DFT results

Within DFT-r2SCAN, Y3Pd8In intermetallic (No. 160) is found to have a shortest Pd–Pd bond length of 2.67 Å, a Pd–In nearest-neighbor distance of 2.99 Å and an Y–Pd nearest-neighbor distance of 3.02 Å.
tungsten boride (W4B3) (No. 12) was studied in DFT-r2SCAN, where its ω_p equals 6.54 eV, its root-mean-square Fermi velocity equals 6.50 ×10⁵ m/s, its ρ_0λ product equals 8.05 ×10⁻¹⁶ Ω m², its minimum plasma frequency equals 6.17 eV, its largest principal plasma frequency equals 6.95 eV and its electrical resistivity times electron mean free path (ρ·λ) for transport along the best axis equals 7.43 ×10⁻¹⁶ Ω m².
Within r2SCAN+rVV10, a-Nb2O5-HfO2 (molar ratio 61.3:38.7) (remark: a learned potential made the glass; this method failed its lab check; its conductivities tend to be low) is found to have an Allen-Feldman thermal conductivity at 600 K of 0.859 W/(m·K).
Sr3Ru2Se7 (I4/mmm) was studied in DFT-PBEsol, where its mean atomic volume equals 24 Å³/atom.
YAg8 intermetallic (No. 139) was studied in DFT-r2SCAN, where its ω_p equals 4.81 eV, its root-mean-square Fermi velocity equals 7.21 ×10⁵ m/s, its ρ_0λ product equals 16.3 ×10⁻¹⁶ Ω m², its minimum plasma frequency equals 4.43 eV, its largest principal plasma frequency equals 5.51 eV and its electrical resistivity times electron mean free path (ρ·λ) for transport along the best axis equals 12.8 ×10⁻¹⁶ Ω m².
C1 Nb2 Si1 (No. 194) (+1% isotropic strain within the (0001) plane) was studied in OFR2, where its mean atomic volume equals 14 Å³/atom.
rock-salt magnesium oxide (100) on a hexagonal potassium phosphide (0001) substrate was studied in r2SCAN+rVV10, where its work of separation equals 0.254 J m-2 and its shortest distance across the interface equals 2.87 Å.
Within DFT-HSE06, Fe5Al4Si (P4/mmm) (remark: doubtful: the cell isn't fully relaxed) is found to have a total magnetic moment per atom of 1.1 μB/atom.
Within DFT-r2SCAN, Ba5Sn2Bi intermetallic (No. 140) is found to have a Ba 5p orbital occupancy per atom of 6.0, an occupied Ba 5p band center relative to the Fermi level of -14.57 eV, a Sn 5s orbital occupancy per atom of 1.7, an occupied Sn 5s band center relative to the Fermi level of -6.89 eV, a Sn 5p orbital occupancy per atom of 4.0 and an occupied Sn 5p band center relative to the Fermi level of -1.49 eV.
Experiment gives Mn2FeSn (alloy, P63/mmc) a saturation moment per atom of 1.045 μB (5 K, neutron powder diffraction). Mn2FeSn intermetallic (No. 216) was studied in PBEsol+SOC, where its total magnetic moment per atom equals 2.0 μB/atom.
Within r2SCAN+U, scandium vanadium oxide (Sc2V4O9) (No. 13) is found to have a mean on-site interatomic force constant (IFC) for Sc of 250 N/m, a mean on-site interatomic force constant (IFC) for V of 284 N/m and a mean on-site interatomic force constant (IFC) for O of 198 N/m.
ZrAsP (P4/nmm) was studied in a learned potential, on slabs that it relaxed and DFT didn't, where its average surface energy of the equilibrium crystal shape from slabs relaxed with a machine-learned potential rather than DFT equals 1.33 J m-2, its fractional contribution of the dominant facet family to the Wulff surface area, using MLFF-relaxed rather than DFT-relaxed slabs equals 47 %, its flatness of the Wulff construction from slabs optimized with a machine-learned interatomic potential and not with DFT equals 1.25, its elongation of the equilibrium crystal shape from slabs relaxed with a machine-learned potential rather than DFT equals 1 and its Wulff shape sphericity (MLIP-relaxed slabs, no DFT relaxation) equals 0.93.
ordered ZnSe0.2S0.8 (No. 156) was studied in DFT-r2SCAN, where its static dielectric constant equals 9.
Within r2SCAN+rVV10, C8H11N3O3S (No. 2) is found to have an electron effective mass of 9.70 mₑ.
Within DFT-HSE06, ZrGeO4 (I41/a) (+4.5% shear strain between [100] and [001]) is found to have a calculated direct band gap of 5.935 eV, a directionally averaged hole effective mass (harmonic mean) of 1.245 mₑ, an energy relative to the unstrained structure of 5.381 meV atom⁻¹ and a shearing stress of 3.664 GPa.
CaMgRh4 intermetallic (No. 216) was studied in DFT-r2SCAN (remark: metallic, and in good metals electrons carry most of the heat), where its Pugh's ratio B/G equals 2.85, its longitudinal acoustic velocity equals 5.28 km s⁻¹, its v_t equals 2.58 km s⁻¹, its mean acoustic wave velocity equals 2.90 km s⁻¹, its characteristic Debye temperature Θ equals 338 K and its minimum lattice thermal conductivity κ_min equals 0.89 W/(m·K).